α-Si3N4 (P31c), As on N's site, site 6c at 0.0 0.69 0.04, in the growth that favours it most by r²SCAN with HSE06 band edges (remark: further charges may be stable) -> E_form (EF at midgap) 4.22 eV
TiS3 (No. 63) by r²SCAN+rVV10 -> exfoliation energy per unit area 19.6 meV Å⁻², exfoliation energy per atom 42 meV atom⁻¹, exfoliation energy for a more favorable stacking order 22.2 meV Å⁻², ionization potential of the 2D sheet 5.59 eV, electron affinity (EA) of a single layer 5.07 eV
TiCaN2 (No. 33) by r²SCAN shifted to the HSE06 gap -> direct optical absorption onset E_onset at 1 μm⁻¹ 3.51 eV, calculated absorption threshold measured from the band-gap energy 0.40 eV, direct optical absorption onset E_onset at 10 μm⁻¹ 3.83 eV, α_direct at λ = 589 nm 0.00 per μm, ideal solar cell efficiency for a 0.5 μm thick absorber with direct absorption only 1.7 %
AuSrSi3 (No. 107) by r2SCAN meta-GGA -> dimensionless electron–phonon coupling (EPC) strength λ 0.50, relative contribution of the three lowest phonon branches to λ 23 %, SC transition temperature (Tc) 1.3 K, Tc^aniso 1.4 K, critical temperature Tc estimated with McMillan's equation 1.6 K, Tc (Allen-Dynes) 1.6 K; vs expt.: superconducting temperature = 1.6 K (BaNiSn3 type, polycrystal, electrical resistivity)
RuMn4V5 (No. 123) by r2SCAN meta-GGA -> occupation n_3d per V atom 3.9, DOS-weighted average of E − EF over occupied V 3d states -2.12 eV, occupation n_3d per Mn atom 5.8, DOS-weighted average of E − EF over occupied Mn 3d states -2.56 eV, occupation n_4d per Ru atom 7.3, DOS-weighted average of E − EF over occupied Ru 4d states -3.42 eV
C10H10BaO8S2 (No. 15) by HSE06 hybrid DFT -> calculated smallest valence-to-conduction band separation at the same k-point 3.79 eV, calculated band gap with SOC 3.79 eV
H2SeO3 (P212121) by r²SCAN+rVV10 shifted to the HSE06 gap -> refractive index n along [100] at λ = 589 nm 1.83, refractive index at 589 nm for light polarized along b 1.79, RI at 589 nm (along c) 1.69
Au(111) (Fm-3m)/TaAs(001) (I41md) interface by r²SCAN+rVV10 -> shortest nearest-neighbor distance across the interface 2.70 Å
Cr (Im-3m) by DFT-LDA -> volume 10.9 Å³/atom; vs expt.: volume = 11.99 Å³/atom (diffraction)
C8H18N2O4 (C2/m) by HSE06 hybrid DFT -> calculated electronic band gap 6.74 eV
La6BiSe3S2 (C2/m) by r²SCAN+rVV10 -> Fermi-level DOS including spin-orbit effects 0.55 per eV per atom
amorphous Al0.5Ga0.5O1.09N0.27 on 4H-SiC by r²SCAN with hybrid band edges (remark: a learned potential made the glass) -> VBO (barrier for holes from 4H-SiC into Al0.5Ga0.5O1.09N0.27) 2.133 eV